{"compound": "tetragonal Mg₂HgCdSe₄", "space_group": "I4̄2m, #121", "method": "r²SCAN+rVV10", "high-frequency edge of the phonon DOS [cm⁻¹]": 317, "frequency of the uppermost LO branch as q → 0 [cm⁻¹]": 317, "mean phonon frequency [cm⁻¹]": 153, "θD (from mean phonon frequency) [K]": 293, "width of the largest phonon bandgap [cm⁻¹]": 69, "zero-point vibrational energy (ZPVE) [meV/atom]": 28.4}
{"compound": "triclinic C₁₀H₉IO₂S", "space_group": "P1̄, #2", "method": "r²SCAN+rVV10", "number of 2p electrons per carbon atom in filled states": 2.8, "occupied C 2p band centre relative to the VBM [eV]": -4.99, "number of 1s electrons per hydrogen atom in filled states": 0.7, "occupied H 1s band centre relative to the VBM [eV]": -5.66, "number of 2p electrons per oxygen atom in filled states": 4.5, "occupied O 2p band centre relative to the VBM [eV]": -4.05}
{"compound": "cubic pyrochlore Bi₂Ti₂O₇", "system": "p-type conduction", "method": "r²SCAN + SOC", "Seebeck coefficient (1e+18 cm⁻³ doping, 300 K) [μV K⁻¹]": 826, "Seebeck coefficient (1e+19 cm⁻³ doping, 300 K) [μV K⁻¹]": 628, "Seebeck coefficient (1e+20 cm⁻³ doping, 300 K) [μV K⁻¹]": 429, "Seebeck coefficient (1e+21 cm⁻³ doping, 300 K) [μV K⁻¹]": 230}
{"compound": "Zr3Au4Zn2", "space_group": "C2/m", "method": "r2SCAN meta-GGA", "formation energy [eV atom⁻¹]": -0.57}
{"compound": "tetragonal Ni₂CuGa", "space_group": "I4/mmm, #139", "method": "GGA-PBEsol", "shear modulus G [GPa]": 76, "elastic modulus [GPa]": 202}
{"compound": "Te2SO7", "space_group": "Pmn21", "system": "holes", "method": "HSE06 + SOC", "maximum PF/τ at 300 K [×10¹⁰ W/(m K² s)]": 7.8, "maximum PF/τ at 600 K [×10¹⁰ W/(m K² s)]": 18, "maximum PF/τ at 900 K [×10¹⁰ W/(m K² s)]": 25}
{"compound": "C6H4N4O3Zn", "space_group": "P21/c", "system": "N vacancy, site 4e at 0.36 0.02 0.89", "method": "r²SCAN+rVV10 with HSE06 band edges", "remark": "further charges may be stable", "zero-phonon line energy E_ZPL for capture of a hole by the defect with charge 0 [eV]": 3.18, "Franck–Condon shift for hole capture at charge 0 [eV]": 1.36, "average phonon energy ⟨ħω⟩ for hole trapping at a defect of charge 0 [meV]": 109, "ΔEb (classical, nonradiative hole capture, q = 0) [eV]": 0.61, "emission peak energy for radiative hole capture in charge state 0 [eV]": 1.82, "PL band width W(300 K) for hole capture by the 0 state [eV]": 0.92}
{"compound": "Ba2Ca6Rh", "space_group": "Fm-3m", "method": "r2SCAN meta-GGA", "bulk modulus [GPa]": 15}
{"compound": "cubic ZrNb₂Ir", "space_group": "F4̄3m, #216", "method": "r2SCAN meta-GGA", "Re(ε) at 633 nm": -4.7, "absorptive part ε2 of the complex permittivity for 633 nm light": 33}
{"compound": "Sr2ZrTiO6", "space_group": "I4/m", "method": "HSE06 hybrid DFT", "clamped-ion dielectric permittivity ε(∞)": 4.48, "refr. index": 2.12, "birefringence": 0.014, "sub-gap reflectivity R": 0.128, "high-frequency polarizability α∞ [Å³ per formula unit]": 16.5}
{"compound": "Ag3FeF7", "space_group": "Cm", "method": "r²SCAN+U", "total magnetic moment per atom [Bohr magnetons per atom]": 0.36}
{"compound": "tetragonal CaBi₃O₄Br₃", "space_group": "I4mm, #107", "method": "r²SCAN+rVV10", "theoretical lowest direct energy gap with spin–orbit effects [eV]": 1.07}
{"compound": "cubic Rh₇Ge", "space_group": "Fm3̄m, #225", "method": "r2SCAN meta-GGA", "formation energy [eV atom⁻¹]": -0.14}
{"compound": "triclinic SrOsF₆", "space_group": "P1̄, #2", "method": "HSE06 hybrid DFT", "theoretical band gap [eV]": 2.42}
{"compound": "La2Pd4Pt2B", "space_group": "I4/mmm", "system": "(001) surface, ending in La2Pt2 over Pd4B", "method": "r2SCAN meta-GGA", "electron work function [eV]": 3.17}
{"compound": "orthorhombic RbGd₂AgS₄", "space_group": "Cmcm, #63", "method": "r²SCAN+rVV10", "hole effective mass along a [m₀]": 0.42, "hole effective mass along the c axis [m₀]": 1.5, "hole mass along the b-axis [m₀]": 6.2}
{"compound": "tetragonal AgCuIn₂S₄", "space_group": "I4̄2m, #121", "system": "Sr-for-Ag substitution, Δμ at the growth limit of lowest defect ΔHf", "method": "r²SCAN with HSE06 band edges", "ΔEf(q = +1) with the Fermi energy at the VBM [eV]": 0.65, "ΔEf(q = 0) with the Fermi energy at the VBM [eV]": 1.72}
{"compound": "monoclinic CaMg₃Au", "space_group": "P2₁/m, #11", "method": "r2SCAN meta-GGA", "ρλ figure of merit along the worst transport axis [×10⁻¹⁶ Ω m²]": 18.8}
{"compound": "SrGe2", "space_group": "P-3m1", "method": "r²SCAN+D3", "unit cell dimension a [Å]": 4.103, "c [Å]": 5.122, "measured": "a = 4.104, c = 5.165 Å (experimental value quoted from Evers et al.)"}
{"compound": "EuBi2O4Cl", "space_group": "P4/mmm", "system": "Se substituting for Cl, 1 in 4", "method": "HSE12", "total magnetic moment per cell [μ_B]": 23, "largest on-site spin moment [μ_B]": 5.981}
{"compound": "orthorhombic ScZrRu", "space_group": "Ima2, #46", "method": "r2SCAN meta-GGA", "color coordinate L*": 78, "a* (CIELAB colour)": 1, "CIELAB b*": -1, "metric chroma C*ab": 1}
{"compound": "Fe2Pt9Au", "space_group": "P4/mmm", "system": "Pd substituting for Pt (site 3 of 4), 1 in 36", "method": "r2SCAN meta-GGA", "substitution energy [eV]": 0.11}
{"compound": "orthorhombic BaInI₃", "space_group": "Pnma, #62", "method": "r2SCAN meta-GGA", "theoretical band gap [eV]": 2.62}
{"compound": "orthorhombic BaCaSi", "space_group": "Pnma, #62", "system": "mobile electrons", "method": "r²SCAN + SOC", "remark": "The undoped crystal's own electrons and holes change the coefficient by 10 μV/K or more up to 10¹⁸ per cm³ at 600 K and up to 10¹⁹ at 900 K, and the second set's often at heavier doping and lower temperature too. Those values hang on the gap, and on giving electrons and holes the same relaxation time. r2SCAN usually makes a gap too narrow. HSE06 gives these bands a gap of 0.68 eV", "maximum PF/τ at 300 K [×10¹⁰ W/(m K² s)]": 2.5, "maximum PF/τ at 900 K [×10¹⁰ W/(m K² s)]": 17}